Simulation summary

Ni5Ga3Sn2 [Cmcm] by DFT-r2SCAN => density of states at the Fermi level with spin-orbit coupling 0.39 per eV per atom
monoclinic HfO$_{2}$ [P2$_{1}$/c], nearest-neighbor Li$_{\mathrm{i}}$–S$_{\mathrm{O}}$ pair by PBE0 (remark: a level of S_O–Li_i may be missing) => E(3+/+) - E$_{VBM}$ 2.24 eV
Mg2Au3Al5 [Cmc21] by DFT-r2SCAN => average Bader volume of Mg 6.3 Å³, average Bader volume of Au 37.0 Å³, average Bader volume of Al 11.0 Å³
VMoO$_{5}$ [Cm], 300 K by r2SCAN+U => median heat-carrier MFP 32 nm, median v$_{g}$ of heat-carrying phonons 3.3 km s⁻¹, median relaxation time of heat-carrying phonons 7.5 ps
HfTaSnSe$_{6}$ [Cm] by rVV10 => ΔH$_{f}$ -0.7 eV/atom
LiLuS$_{2}$ [I4$_{1}$/amd] by DFT-r2SCAN => electron effective mass 0.36 m_e
BaZnGa$_{3}$ [I$\bar{4}$m2] by DFT (LDA) => mean atomic volume 21 A^3/atom
Li4MgSi [P6/mmm] by DFT-r2SCAN => B$_{0}$ 35 GPa
Li$_{4}$(OH)$_{3}$Br [P2$_{1}$/m], negative charge carriers (e⁻) by HSE06 + spin-orbit coupling => absolute Seebeck coefficient S(T = 600 K) at doping level N = 1e+18 cm⁻³ -507 uV/K, absolute Seebeck coefficient S(T = 600 K) at doping level N = 1e+19 cm⁻³ -311 uV/K, absolute Seebeck coefficient S(T = 600 K) at doping level N = 1e+20 cm⁻³ -134 uV/K
Hf$_{2}$RhIr [Cmcm] by DFT-r2SCAN => volume-normalized absorption cross section of a small nanosphere in water (400–700 nm) 14 μm²/μm³, volume-normalized absorption cross section of a small nanosphere in water (700–1350 nm) 4.5 μm²/μm³
IrRhZnSi [F$\bar{4}$3m] by HSEsol => calculated E$_{g}$ 0.0 eV
Mg2Cu4Au3 [C2/m] by DFT-r2SCAN => ⟨q$_{Bader}$⟩(Mg) 1.62 e, ⟨q$_{Bader}$⟩(Cu) -0.09 e, ⟨q$_{Bader}$⟩(Au) -0.95 e
Sc$_{3}$PtCu$_{2}$ [P$\bar{3}$m1] by DFT-PBEsol => ΔH$_{f}$ -0.6 eV/atom
AgPH$_{2}$ [I422] by DFT-r2SCAN => ΔH$_{f}$ 0.0 eV/atom
PtSi [P6$_{3}$/mmc] by DFT-r2SCAN => mean atomic volume 16 A^3/atom [experiment: PtSi (Pnma): volume = 14.79 Å³/atom (diffraction)]
Mg$_{2}$Al$_{2}$Se$_{5}$ [P$\bar{3}$m1], holes by r2SCAN + spin-orbit coupling => absolute Seebeck coefficient S(T = 300 K) at doping level N = 1e+18 cm⁻³ 467 uV/K, absolute Seebeck coefficient S(T = 300 K) at doping level N = 1e+19 cm⁻³ 270 uV/K, absolute Seebeck coefficient S(T = 300 K) at doping level N = 1e+20 cm⁻³ 98 uV/K, absolute Seebeck coefficient S(T = 300 K) at doping level N = 1e+21 cm⁻³ 64 uV/K
SrCu2O4 [I41/a] by DFT-r2SCAN => mean atomic volume 12 A^3/atom
HfPd$_{3}$Te$_{2}$Se$_{6}$ [P1] by r2SCAN-L (remark: doubtful: it includes the strain energy of another functional's geometry) => ΔH$_{f}$ -0.5 eV/atom
MgCdSeS [R3m] by r2SCAN+rVV10 => B$_{0}$ 56 GPa
FeCoPdPt [I$\bar{4}$m2] by DFT-r2SCAN => Fe 3d projected DOS at the Fermi level (states/eV per Fe atom) 0.40, Co 3d projected DOS at the Fermi level (states/eV per Co atom) 0.62, Pd 4d projected DOS at the Fermi level (states/eV per Pd atom) 0.14, Pt 5d projected DOS at the Fermi level (states/eV per Pt atom) 0.18
Nb$_{3}$Sc$_{2}$Zn [P4/mmm] by PET-OMat-S (machine-learned potential) => ΔH$_{f}$ 0.1 eV/atom
Nb3Mo3SnSi [R3] by DFT-r2SCAN => intraband plasma frequency 2.93 eV, root-mean-square Fermi velocity 3.77 ×10⁵ m/s, resistivity–mean free path product (ρλ) 22.3 ×10⁻¹⁶ Ω m², lowest free-carrier plasma energy 2.92 eV, maximum plasma frequency 2.95 eV, resistivity × MFP along the best axis 21.6 ×10⁻¹⁶ Ω m²
TiRh2 [Cmmm] by DFT-r2SCAN => intraband plasma frequency 4.80 eV, root-mean-square Fermi velocity 4.30 ×10⁵ m/s, resistivity–mean free path product (ρλ) 9.85 ×10⁻¹⁶ Ω m², lowest free-carrier plasma energy 3.55 eV, maximum plasma frequency 5.57 eV, resistivity × MFP along the best axis 7.49 ×10⁻¹⁶ Ω m²
BaCuSeF [P4/nmm] by HSEsol => ΔH$_{f}$ -2.3 eV/atom